DFT results

compound	space group	system	functional	remark	result	expt.
CaAg2Si2	I4/mmm, No. 139	-	DFT (r2SCAN)	-	formation energy from the elements -0.3 eV atom⁻¹	-
iron monoboride	Cmcm, No. 63	+2.25% shear deformation between [100] and [001]	r²SCAN+rVV10	-	density of states N(E) averaged over approximately EF ± 0.2 eV 0.469 states/eV per atom; average band velocity magnitude at EF 3.895 10⁵ m/s; spin polarisation in the vicinity of the Fermi level -48.42 %; maximum site-projected spin moment 2.029 μB; strain energy Es 2.736 meV atom⁻¹; shearing stress (τ) 4.846 GPa	unstrained FeB (Pnma): ordered moment 1.1 μB (for Fe, 4 K, magnetisation)
TiGeVO6	P42nm, No. 102	-	r²SCAN+U	-	Weiss temperature -22 K	-
Bi2ScCrO6	P21/c, No. 14	-	r²SCAN+U	-	second-order elastic constant C11 273 GPa; second-order elastic constant C12 147 GPa; second-order elastic constant C13 123 GPa; second-order elastic constant C22 261 GPa; second-order elastic constant C23 117 GPa; second-order elastic constant C33 294 GPa	-
nickel monotelluride	I4/m, No. 87	-	optB88-vdW	-	density of states N(E) averaged over approximately EF ± 0.2 eV 0.702 states/eV per atom	-
ZrCo2B2	P21/m	-	DFT (r2SCAN)	-	optical reflectivity R at 450 nm 53 %; optical reflectivity R at 550 nm 56 %; optical reflectivity R at 633 nm 57 %; optical reflectivity R at 650 nm 57 %	-
CsSrInBr6	P312, No. 149	-	DFT (r2SCAN)	-	r2SCAN gap without SOC 3.42 eV	-
ZrCl4	P2/c	at 300 K	r²SCAN+rVV10	-	cubic anharmonic force as a percentage of the harmonic force at classical thermal displacements 20; percentage share of four-phonon interactions in the scattering of heat-conducting phonons 20; percentage contribution of tunneling to thermal conductivity 17	-
NaTiF5	C2/c, No. 15	-	r²SCAN+SOC	-	valence-band spin splitting 0.00 meV; valence-band spin-splitting coefficient α 0.00 eV Å; conduction-band spin splitting 0.00 meV; spin-splitting parameter α of the conduction band 0.00 eV Å	-
Sr3Sb2O8	R-3m, No. 166	-	DFT (PBEsol)	-	formation energy from the elements -2.2 eV atom⁻¹	-
NaAc5S8	I-4, No. 82	-	r²SCAN+rVV10	-	E_hull 0.0 meV atom⁻¹; E_coh 5.66 eV atom⁻¹; mass density 6.46 g cm⁻³; E_form (SOC) -2.448 eV atom⁻¹	-
LaSb3Se6	P21/m, No. 11	-	hybrid DFT (HSE06)	-	formation energy from the elements -0.8 eV atom⁻¹	-
KGd2NbO6	C2/m, No. 12	-	DFT (r2SCAN)	-	conduction-band effective mass along b 2.2 m_e; electron effective mass at 7° from the c axis 12 m_e; me* at 7° from the (100) plane normal 20 m_e	-
Rb5NaS2Te	P4/mmm, No. 123	-	LAK	-	volume per atom 50 A^3/atom	-
Fe2TaS3	P21/m	-	r²SCAN+rVV10	-	second-order elastic constant C44 52.9 GPa; second-order elastic constant C55 30.0 GPa; second-order elastic constant C66 24.6 GPa; second-order elastic constant C15 13.2 GPa; second-order elastic constant C25 17.6 GPa; second-order elastic constant C35 37.4 GPa	-
alpha-PtO2	P-3m1	holes	HSE06+SOC	-	Seebeck coefficient α for a doping density of 1e+18/cm³ at 600 K 810 μV/K; Seebeck coefficient α for a doping density of 1e+19/cm³ at 600 K 612 μV/K; Seebeck coefficient α for a doping density of 1e+20/cm³ at 600 K 413 μV/K; Seebeck coefficient α for a doping density of 1e+21/cm³ at 600 K 215 μV/K	-
BaMnF6	R-3, No. 148	-	r²SCAN+U	-	G 8.6 GPa; Young's modulus 23.1 GPa; negative ratio of transverse to axial strain 0.34; mass density 4.33 g cm⁻³; inverse volume compressibility 24.2 GPa; elastic anisotropy (universal index) 36	BaMnF6 (BaGeF6 type, R-3m): density 4.58 g/cm³ (X-ray density)
BaPtTe	P63/mmc, No. 194	-	r²SCAN+rVV10	may be too low, without LO-TO splitting	ω_max 173 1/cm	-
BaCeBeSe4	P21/m, No. 11	-	r²SCAN+rVV10	-	spin polarisation at the Fermi level 81 %	-
Y23Ir20	P-3m1, No. 164	-	DFT (r2SCAN)	-	weighted surface energy of the Wulff shape 1.12 J m-2; Wulff area ratio A_{hkl}/A_total for the dominant form 50 %; flatness of the Wulff construction 1.84; Wadell sphericity of the Wulff polyhedron 0.83; formation energy ΔEf for a 5 nm crystallite -0.630 eV atom⁻¹	-
Cu2InGaS4	I-4	at 600 K	DFT (r2SCAN)	-	lattice thermal conductivity κL in the a direction 3.5 W/(m·K); lattice thermal conductivity along the b axis 3.5 W/(m·K); κL along c 3.3 W/(m·K)	-
Zn3SeTe2	I-4m2	-	GLLB-SC	-	hole effective mass mh* harmonically averaged over directions 0.239 m_e	-
BaGdZn3GaO7	P63mc, No. 186	-	DFT (r2SCAN)	-	theoretical smallest valence-to-conduction band separation at the same k-point 2.67 eV	-
Li2TiGeO5	P4/nmm, No. 129	-	hybrid DFT (HSE06)	-	theoretical smallest valence-to-conduction band separation at the same k-point 5.84 eV; theoretical band gap with SOC 5.55 eV	-